compound  space group  case  functional  result  measured
κ-Co3AlC  Pm-3m  -  DFT-r2SCAN  integrated solar absorptance A_sol of an optically flat surface 51 %; Q_LSP (−ε′/ε″) at 633 nm 0.00; reflectance at 633 nm 56 %; ΔR between polarizations at 633 nm 0 points; principal plasma energy ratio ħω_p,mid/ħω_p,max 1  -
monoclinic ZrO2  P21/c  at 3 GPa  DFT-PBEsol  calculated E_gap 3.67 eV  ZrO2 (P21/c) at ambient pressure: band gap = 5.5 eV